DFT results

* CrB [Cmcm]: HSE06+D3 volume per atom 8.1 Å3/atom; vs observed: volume = 8.50 Å³/atom (diffraction)
* NaCaB5O9 [P21/c]: r²SCAN volume per atom 10.3 Å3/atom
* VMo₂PtTe₈ [P2/m]: optB88-vdW volume per atom 27.4 Å3/atom
* Sc₃AlB₈ [P6/mmm]: GGA-PBEsol volume per atom 9.4 Å3/atom
* HgIn₄P₄S [R3m]: r2SCAN+rVV10 volume per atom 25.5 Å3/atom
* ZnₓCd₁₋ₓS (x = 0.491) [F4̄3m], disordered solid solution: r²SCAN volume per atom 22.3 Å3/atom
* HfZrAu2 [Pmmm]: r²SCAN volume per atom 19.3 Å3/atom
* La₆PdTe₅ [C2/m]: r2SCAN+rVV10 volume per atom 32.9 Å3/atom
* LiCeSn2 [Cmcm]: r²SCAN volume per atom 24.8 Å3/atom; vs observed: volume = 22.71 Å³/atom (diffraction)
* Ca₂Ni₃GaGe₄ [P4̄m2]: r²SCAN volume per atom 16.7 Å3/atom
* Hf₂AuAl [P4/mmm]: r²SCAN volume per atom 18.8 Å3/atom
* ordered Hg₀.₂₅Zn₀.₇₅Se₀.₂₅Te₀.₇₅ [R3m]: HSE volume per atom 29.0 Å3/atom